Computed values

Task: estimate the DFT (r2SCAN) result for Ca2Ni2In [C2/c].
Answer: V/N 20.9 Å^3/atom

Task: estimate the DFT (PBEsol) result for Hf2VSn [P4/mmm].
Answer: V/N 19.0 Å^3/atom

Q: What does r²SCAN+U give for KIn2PuBr6 [R3]?
A: The V/N is 39.2 Å^3/atom.

Task: estimate the r²SCAN+rVV10 result for C26H30I6N4S2 [P-1].
Answer: V/N 12.2 Å^3/atom

Task: estimate the PET-OMAD-S (machine-learned potential) result for orthorhombic CuSi2P3 [Imm2, #44] (at 3 gigapascals).
Answer: V/N 17.2 Å^3/atom

Q: What does r²SCAN+rVV10 give for tetragonal Bi2SnCa [I-42d, #122]?
A: The V/N is 38.6 Å^3/atom.

Q: What does DFT (r2SCAN) give for rhombohedral Zn3RhSc2 [R-3m, #166]?
A: The V/N is 16.2 Å^3/atom.

Task: estimate the DFT (r2SCAN) result for Zr2Ta3Ir [P63/mmc].
Answer: V/N 19.3 Å^3/atom

Task: estimate the r²SCAN+U result for Ag2Co2F7 [I41/amd].
Answer: V/N 12.9 Å^3/atom

Q: What does r²SCAN+rVV10 give for orthorhombic Y4PBr6 [Pbam, #55]?
A: The V/N is 32.1 Å^3/atom.

Task: estimate the r²SCAN+D3 result for cubic TiRu2Ge [Fm-3m, #225].
Answer: V/N 13.6 Å^3/atom

Task: estimate the DFT (r2SCAN) result for a random solid solution of YxBi1−xF3 (x = 0.75) [Pnma, #62].
Answer: V/N 12.3 Å^3/atom

Q: What does DFT (r2SCAN) give for orthorhombic Zn2NiAc [Cmcm, #63]?
A: The V/N is 20.0 Å^3/atom.

Task: estimate the DFT (r2SCAN) result for LaRu2Ge2B [P4/mmm].
Answer: V/N 16.4 Å^3/atom

Q: What does DFT (r2SCAN) give for hexagonal HfScS3 [P-6c2, #188]?
A: The V/N is 21.4 Å^3/atom.

Q: What does Stillinger-Weber (force field) give for cubic ordered Cd0.75Zn0.25Se [P-43m, #215]?
A: The V/N is 26.4 Å^3/atom.

Q: What does r²SCAN+rVV10 give for monoclinic PuAc2Tl3S6 [C2/m, #12]?
A: The V/N is 29.5 Å^3/atom.

Task: estimate the r²SCAN+rVV10 result for orthorhombic BeZnTe2 [Cmmm, #65].
Answer: V/N 26.5 Å^3/atom

Task: estimate the DFT (PBEsol) result for hexagonal AlZn3Sr2 [P-6m2, #187] ((11-20) in-plane biaxial strain of -2%).
Answer: V/N 23.9 Å^3/atom

Task: estimate the DFT (r2SCAN) result for HfFeIr2Co2AlGa [P-4m2] (1 + 1 superlattice).
Answer: V/N 13.8 Å^3/atom

Task: estimate the DFT (r2SCAN) result for orthorhombic GaInZnSc [Pmmm, #47].
Answer: V/N 18.4 Å^3/atom

Task: estimate the r²SCAN+rVV10 result for tetragonal SnLa4O4Cl2 [I4/mmm, #139].
Answer: V/N 21.3 Å^3/atom

Task: estimate the PET-MAD-S 1.6 (machine-learned potential) result for ZnSe [Fm-3m] (at 4 GPa).
Answer: V/N 17.9 Å^3/atom
Measurements on ZnSe (F-43m) at ambient pressure find a volume of 22.55 Å³/atom (diffraction).

Q: What does DFT (r2SCAN) give for hexagonal Ni5Sn [P-62m, #189] (remark: doubtful)?
A: The V/N is 11.9 Å^3/atom.